r2SCAN predicts that RbAg₃S₂ (C2/m) has a compression modulus of 36 GPa. r2SCAN predicts that Ba3VO6 (Cmc21) has a compression modulus of 51 GPa. r2SCAN+rVV10 predicts that SbAs3Te6 (R3m) has a compression modulus of 33 GPa. r2SCAN gives BaPd₄In₂Sn (R-3m) a compression modulus of 69 GPa. r2SCAN predicts that Fe6CoSi (P4/mmm) has a compression modulus of 182 GPa. r2SCAN gives FeGeSi (Cmce) a compression modulus of 171 GPa. r2SCAN predicts that Zn₃BeS₄ (R3m) has a compression modulus of 82 GPa. As measured, TiO2 (Pbcn) has a bulk modulus of 206 GPa (quasi-hydrostatic compression in a laser-heated diamond anvil cell). MACE-MPA-0 (machine-learned potential) gives titanium dioxide-II a compression modulus of 188 GPa. r2SCAN+U predicts that NiMn4O5 (I4/m) has a compression modulus of 169 GPa. HSE06 predicts that WSi₅C₆ (P3m1) has a compression modulus of 238 GPa. r2SCAN predicts that MnNiAs₂ (Pmn2₁) has a compression modulus of 84 GPa. r2SCAN predicts that TiWB₂ (Amm2) has a compression modulus of 294 GPa. r2SCAN+rVV10 gives C₉H₁₄O₄S (P-1) a compression modulus of 13 GPa. r2SCAN gives Ru2AlSi (P4/mmm) a compression modulus of 253 GPa. r2SCAN predicts that NaInS₂ (R-3m) has a compression modulus of 53 GPa. HSE06 gives TiSiC₂ (R3m) a compression modulus of 200 GPa.